| Formula | Symmetry | Functional | Density ρ at T = 300 K [g/cm³] | Bulk modulus K$_{0}$ in the static approximation [GPa] | B(0 K) [GPa] | B(300 K) [GPa] | Constant-pressure heat capacity at 300 K [J/(mol K)] | Specific heat capacity at 300 K [J/g·K] | measured |
|---|---|---|---|---|---|---|---|---|---|
| trilithium tantalate (Li3TaO4) | P2/c | r2SCAN | 5.79 | 101 | 95 | 91 | 156.0 | 0.587 | - |
| rhombohedral gallium trifluoride (GaF3) | - | r2SCAN | 4.46 | 37 | 34 | 32 | 82.0 | 0.647 | density = 4.47 g/cm³ (rhombohedral), bulk modulus = 28 GPa (powder, angle-dispersive X-ray diffraction up to 10 GPa), heat capacity = 89.01 J/(mol K) (298 K) |
| HfTiO4 | P-1 | r2SCAN | 7.34 | 170 | 166 | 165 | 111.6 | 0.385 | HfTiO4 (Pbcn): density = 7.21 g/cm³; HfTiO4 (columbite-type (alpha-PbO2), disordered cations, Pbcn): bulk modulus = 147 GPa (ceramic, 300 K, high-pressure x-ray diffraction) |
| β-aluminium titanate (Al2TiO5) | - | r2SCAN | 3.68 | 200 | 193 | 190 | 136.8 | 0.754 | density = 3.7 g/cm³, heat capacity = 130 J/(mol K) (ceramic, 298 K) |
| β-ferrous selenide (FeSe) | P4/nmm | r2SCAN+rVV10 | 5.25 | 25 | 24 | 22 | 47.0 | 0.349 | density = 6.7 g/cm³ (300 K), bulk modulus = 31 GPa (high-resolution neutron powder diffraction) |